Simulation summary

tetragonal GaMn4S5 (No. 87) / DFT (r2SCAN) / bulk modulus 80 GPa
monoclinic Zn4CaO5 (No. 12) / DFT (PBEsol) / mean electron mass 0.22 m_e
rhombohedral Be3HoAs3 (No. 148) / DFT (r2SCAN) / hole mass (in the ab plane) 0.24 m_e / hole mass (along c) 0.43 m_e
orthorhombic Ga6Ca5O14 (No. 36), Ga self-interstitial, defect formation energy minimized over growth conditions / r2SCAN with HSE06 band edges (remark: further charges may be stable) / formation energy with Fermi level at valence band top (charge +3) -6.53 eV / formation energy with Fermi level at valence band top (charge +2) -3.24 eV / formation energy with Fermi level at valence band top (charge +1) -0.77 eV
tetragonal Bi2SnPd9 (No. 123) / DFT (r2SCAN) / field gradient Vzz (Sn) -2.11 ×10²¹ V/m² / field gradient's asymmetry (Sn) 0.00 / field gradient Vzz (Bi) 4.72 ×10²¹ V/m² / field gradient's asymmetry (Bi) 0.00 / quadrupole coupling size (Bi) 48.2 MHz / highest NQR line (Bi) 8.03 MHz
BeP2 (C2/c) / hybrid DFT (HSE06) / net moment 0.00 μB/atom
monoclinic VSnMnO6 (No. 13) / HSE06+D3 / volume 10.4 Å³/atom
orthorhombic Np2KTe6 (No. 71), under biaxial strain of +1% in the (001) plane / MACE-MPA-0 (machine-learned potential) / volume 34.9 Å³/atom
triclinic Mg2B2O5 (No. 2) / a hybrid's calculation of manganese's light (HSE06 ΔSCF on r2SCAN+U's structure, scaled to measurement) / energy of Mn²⁺'s emission 1.961 eV
orthorhombic InZn3La (No. 67) / DFT (r2SCAN) / electrons per atom (filled shells, In 5s) 1.3 / band centre from the Fermi level (filled shells, In 5s) -5.64 eV / electrons per atom (filled shells, In 5p) 2.8 / band centre from the Fermi level (filled shells, In 5p) -2.59 eV
orthorhombic KRbHI3 (No. 63) / r2SCAN+rVV10 / electrons per atom (filled shells, I 5p) 5.5 / band centre from the valence band top (filled shells, I 5p) -0.95 eV
tetragonal Au4Ag3Ge (No. 139) / DFT (r2SCAN) / states at the Fermi level per eV per atom of its element (Ag 4d) 0.043 / states at the Fermi level per eV per atom of its element (Au 5d) 0.085 / states at the Fermi level per eV per atom of its element (Ge 4s) 0.062 / states at the Fermi level per eV per atom of its element (Ge 4p) 0.58
R3m InSe(0001) on R-3m MgAl2Se4(0001) / r2SCAN+rVV10 / work of separation 0.25 J/m² / shortest distance across 3.86 Å / interface dipole 0.03 eV
orthorhombic TaYb2NaO6 (No. 31) / DFT (r2SCAN) / sizes of spin moments (with spin-orbit coupling, Yb) 0.85 μB / net spin moment (with spin-orbit coupling) 1.83 μB per formula unit
monoclinic SbNH3F6 (No. 15) / r2SCAN+rVV10 / calculated least direct gap 6.00 eV / calculated band gap with spin-orbit coupling 5.96 eV
monoclinic AuAgP3 (No. 12), conduction electrons / r2SCAN + SOC (remark: The undoped crystal's own electrons and holes change the coefficient by 10 μV/K or more up to 10¹⁸ per cm³ at 300 K, up to 10¹⁹ at 600 K and up to 10¹⁹ at 900 K, and the second set's often at heavier doping and lower temperature too. Those values hang on the gap, and on giving electrons and holes the same relaxation time. r2SCAN usually makes a gap too narrow. HSE06 gives these bands a gap of 0.56 eV) / highest power factor over relaxation time (300 K) 7.2 ×10¹⁰ W/(m K² s) / highest power factor over relaxation time (600 K) 23 ×10¹⁰ W/(m K² s) / highest power factor over relaxation time (900 K) 41 ×10¹⁰ W/(m K² s)